Simulation summary

Within r2SCAN with HSE06 band edges, the point defect v(O) in SrZr₄(AsO₄)₆ (R3̄) (site 18f at 0.01 0.18 0.09, in the growth that favours it most) (remark: further charges may be stable) is found to have a formation energy for EF in the middle of the band gap of 1.37 eV.
Within r2SCAN+rVV10, P63/mmc Ta2AlC(0001) on I-42m Ag2ZnSnS4(103) is found to have a minimum atom–atom distance between film and substrate of 2.41 Å and an interface dipole of -0.54 eV.
Within mTASK, AuCl₃ (P2₁/c) (-1% biaxial strain in the (001) plane) is found to have a computed direct gap Eg,dir of 2.142 eV.
Within r2SCAN, Zr5Ru4Au (P4/mmm) is found to have a computed band-gap energy of 0.00 eV.
Within r2SCAN+rVV10, Sn2SeS (P21/m) is found to have a S 3p-band center vs. VBM (occupied states) of -3.36 eV.
Within r2SCAN+U+rVV10 and HSE06, double perovskite Cs₂NaFeCl₆ (Fm3̄m) is found to have a position of the strongest infrared absorption band of 265 cm⁻¹, an absolute infrared intensity of the most intense band of 997 km/mol, a sum of IR intensities of 1670 km/mol and a largest ωLO among the polar modes of 309 cm⁻¹.
Within r2SCAN+rVV10 with HSE06 band edges, the point defect O(P) in Sr₃ScP₃ (P2₁/c) (site 4e at 0.38 0.08 0.66) is found to have a (+1/0) defect level above the top of the valence band of 1.94 eV and a (+1/0) defect level below the bottom of the conduction band of 0.41 eV.
Within r2SCAN+U, CoPtSbO₆ (P3̄1c) is found to have a plasma energy of 1.46 eV, a √⟨v_F²⟩ of 1.66 ×10⁵ m/s, a ρ·λ of 39.9 ×10⁻¹⁶ Ω m², a smallest intraband plasma frequency of 1.43 eV, a plasma frequency along the direction where it is highest of 1.52 eV and a resistivity × MFP along the best axis of 35.5 ×10⁻¹⁶ Ω m².
Within HSE06, a vanadium antisite on the Te site in LiVO₂(TeO₃) (P2₁2₁2₁) (remark: further charges may be stable) is found to have a (+1/-1) defect level above the top of the valence band of 2.33 eV and a (+1/-1) defect level below the bottom of the conduction band of 1.69 eV.
The point defect Mg(La) in La₂YRhO₆ (P2₁/c) (in the growth that favours it most) was studied in r2SCAN with HSE06 band edges, where its formation energy in the -1 charge state with the Fermi level at the valence band maximum equals 2.90 eV.
Within r2SCAN, the SrCaGa₄ (101̄2) surface (P6/mmm) is found to have an electron work function of 3.27 eV.
BaSc₂Te₄ (Pnma) was studied in r2SCAN+rVV10, where its electron effective mass along the b axis equals 0.28 m0, its electron m* (∥ c) equals 0.83 m0 and its a-axis electron effective mass equals 1.3 m0.
Within r2SCANh, In₂AlGaSe₄ (Cm) is found to have a computed band-gap energy of 1.43 eV.
the WMoSi₄ (1 1 0) surface (P4/mmm) was studied in RPBE, where its DFT-RPBE adsorption energy E_ads of H equals -0.30 eV, its DFT-RPBE adsorption energy E_ads of S equals -1.74 eV and its RPBE adsorption energy difference E_ads(H) − E_ads(S) equals 1.44 eV.
Within PBEsol, Cu2ZnPbSe4 (I-4) is found to have a lowest optical phonon frequency at Γ (imaginary shown as negative) of 55.71 cm⁻¹.
Within sX-LDA, the CsHgFCl₂ (0 1 0) surface (P2₁/m) (6.7 Å film) (remark: doubtful: the cells may differ in a second way, such as a distortion that only some of them made, so their differences needn't come from the stated change) is found to have a computed direct gap Eg,dir of 4.319 eV.
Within r2SCAN, SrGeO₂ (P2₁/m) is found to have a ρ_calc of 4.38 g/cm³, a decomposition energy (negative if stable) of 122 meV atom⁻¹ and a cohesive energy of 5.12 eV per atom.
Within r2SCAN+rVV10, NiV₂Se₆ (C2/m) is found to have a density of states within about 0.2 eV of the Fermi energy of 0.290 states/eV per atom.
Within r2SCAN, Y₂Mn₂C₃ (C2/m) is found to have an antiferromagnetic-to-paramagnetic transition temperature of 598 K, a T_MFA of 890 K, a spin-wave bandwidth of 419 meV and a highest magnon speed of 94 km/s.
Within PBEsol, AgAl₄ (R3̄m) (+1% uniaxial strain along [11-20]) is found to have a lowest optical phonon frequency at Γ (imaginary shown as negative) of 75.25 cm⁻¹.
Within r2SCAN, Cs₂TiGe₃O₉ (P6₃/m) is found to have a Fröhlich α (electrons) of 4.40, an electron polaron binding energy Ep of 293 meV and an effective LO phonon energy ħω_LO of 63 meV.
Sb₂Te₂S (Pnma) was studied in r2SCAN+rVV10 (remark: has imaginary modes; without LO-TO splitting), where its highest phonon wavenumber at q = 0 (without LO–TO splitting) equals 325 cm⁻¹.
Within HSE06, Ga₈Pb (I4/mmm) is found to have a computed band-gap energy of 0.00 eV.
TiMo2Fe (F-43m) (double counting: fixed, kelvin: 600) was studied in PBEsol+DMFT at 600 K with a fixed double counting, where its smaller of the magnetic-ion shares of the valence and conduction band edge states in DMFT, taken as 0 when no gap exists or a wide band sets it equals 0.00 %.
As measured, unstrained Hf3N4 (I-43d) has a band gap of 1.8 eV (at an unstated temperature, by x-ray absorption and emission). cubic Hf₃N₄ (+1.5% biaxial strain in the (110) plane) was studied in QSGW, where its computed direct gap Eg,dir equals 2.018 eV.
Measurements on unstrained ZrO2 (phase not stated) find a static permittivity of 25. ZrO2 (Pca21) (+1% biaxial strain in the (010) plane) was studied in PBEsol, where its static k value equals 27.4.
AuAlS₂ (C2/c) was studied in GW (G₀W₀@HSE06), where its computed direct gap Eg,dir equals 2.146 eV.
Hf₂Sn (Cmmm) was studied in r2SCAN, where its mean ε2 over 800–2500 nm (interband only, no Drude term) equals 40.
Within r2SCAN+rVV10 with HSE06 band edges, TiN (001) on top of MgSiN₂ (100) is found to have an electron Schottky barrier of 2.82 eV.
Bi₂MnSnS₆ (R3) was studied in r2SCAN+rVV10, where its computed band-gap energy equals 0.83 eV.
Na₂Mo₂O₅(SeO₃)₂ (C2/c) was studied in r2SCAN, where its electron effective mass equals 14.00 m0.
Within r2SCAN shifted to the HSE06 gap with spin–orbit coupling, BiMgAtO₆ (P312) is found to have a refractive index for 589 nm light polarised normal to the c axis of 2.56 and a refractive index along the c axis at 589 nm of 2.39.